Computed values

hexagonal GdV$_2$B$_6$ (P6/mmm); DFT (PBE); V/N 9.1 Å3/atom
cubic NaBa$_4$B$_3$P$_6$ (Im$\bar{3}$m); DFT (r2SCAN); V/N 28.9 Å3/atom
cubic ordered Hf$_{0.25}$Zr$_{0.75}$ (Pm$\bar{3}$m); DFT (r2SCAN); V/N 23.1 Å3/atom
hexagonal ZnTe (P6$_3$mc), biaxially strained by -2% in the (0001) plane; DFT-LDA; V/N 27.2 Å3/atom; vs expt.: unstrained ZnTe (F-43m): volume = 28.08 Å³/atom (diffraction)
cubic CaTl$_3$ (Pm$\bar{3}$m); PET-OMAD-S (machine-learned potential); V/N 27.0 Å3/atom; vs expt.: volume = 27.54 Å³/atom (diffraction)
tetragonal La$_2$O$_2$Te (I4/mmm), biaxially strained by +4.5% in the (001) plane; DFT (PBEsol); V/N 22.7 Å3/atom; vs expt.: unstrained La2O2Te (I4/mmm): volume = 22.13 Å³/atom (diffraction)
orthorhombic Rb$_3$AgO$_2$ (Ibam); DFT (r2SCAN); V/N 23.9 Å3/atom; vs expt.: Rb3AgO2 (P212121): volume = 24.55 Å³/atom (diffraction)
orthorhombic MgGeF$_6$ (Pna2$_1$); DFT (r2SCAN); V/N 11.3 Å3/atom
CrZr(BO3)2 (P-1); r2SCAN+U; V/N 10.4 Å3/atom
zinc-blende AlSb, P = 8 GPa; DFT (PBEsol); V/N 26.0 Å3/atom; vs expt.: AlSb (F-43m) at ambient pressure: volume = 28.86 Å³/atom (diffraction)
Cu2CdGeS4 (I-42m); HSEsol; V/N 19.4 Å3/atom; vs expt.: Cu2CdGeS4 (Pmn21): volume = 19.85 Å³/atom (diffraction)
NaLi3GeO4 (Ama2); DFT (PBE); V/N 10.8 Å3/atom; vs expt.: NaLi3GeO4 (I41/a): volume = 10.90 Å³/atom (293 K, diffraction)
cinnabar-type HgO; rev-vdW-DF2; V/N 17.0 Å3/atom; vs expt.: HgO (Imm2): volume = 16.13 Å³/atom (diffraction)
rhombohedral Y$_3$Mg$_2$N$_4$Cl (R$\bar{3}$m); DFT (r2SCAN); V/N 14.5 Å3/atom
CaCuGeH (P-6m2); DFT (PBE); V/N 15.0 Å3/atom
cubic LaH$_2$, biaxially strained by +2% in the (001) plane; DFT (PBEsol); V/N 14.8 Å3/atom; vs expt.: unstrained LaH2 (Fm-3m): volume = 15.00 Å³/atom (diffraction)
trigonal NaZr$_3$AsS$_4$ (P3m1); r2SCAN+rVV10; V/N 20.9 Å3/atom
trigonal BaAlGeH (P3m1); PET-OMAD-S (machine-learned potential); V/N 20.8 Å3/atom; vs expt.: volume = 21.32 Å³/atom (300 K, diffraction)
hcp La; AM05; V/N 35.8 Å3/atom; vs expt.: La (Fm-3m): volume = 37.13 Å³/atom (diffraction)
tetragonal Si$_2$(CN$_2$)N$_2$ (P4$_2$/m); DFT (r2SCAN); V/N 18.4 Å3/atom
trigonal YAu$_3$F$_6$ (P$\bar{3}$1m); DFT (r2SCAN); V/N 17.4 Å3/atom
tetragonal K$_2$Zn$_2$O(SO$_4$)$_2$ (I4); r2SCAN+rVV10; V/N 15.4 Å3/atom
orthorhombic Rb$_2$CrO$_3$ (Pbcn); r2SCAN+U; V/N 17.0 Å3/atom
BaCu2Se2 (I4/mmm); PW91; V/N 22.1 Å3/atom; vs expt.: volume = 21.52 Å³/atom (diffraction)
trigonal CsRa$_2$SbBr$_2$ (P$\bar{3}$m1); r2SCAN+rVV10; V/N 45.9 Å3/atom
trigonal Ta$_3$SI$_7$ (P3m1); r2SCAN+D3; V/N 30.6 Å3/atom
tetragonal USbAs (P4/nmm); DFT (r2SCAN); V/N 24.9 Å3/atom; vs expt.: volume = 24.32 Å³/atom (diffraction)
GaAl2P3 (P3m1); DFT (r2SCAN); V/N 20.6 Å3/atom
tetragonal Ta$_4$CoP (P4/mcc); DFT (r2SCAN); V/N 15.4 Å3/atom
rock-salt BaS (Fm$\bar{3}$m), P = 3 GPa; PBEsol+D3(BJ); V/N 29.3 Å3/atom; vs expt.: BaS (Fm-3m) at ambient pressure: volume = 32.58 Å³/atom (diffraction)
orthorhombic KWF$_4$ (Immm); DFT (r2SCAN); V/N 16.2 Å3/atom
tetragonal MgHCl (P4/nmm); rev-vdW-DF2; V/N 14.3 Å3/atom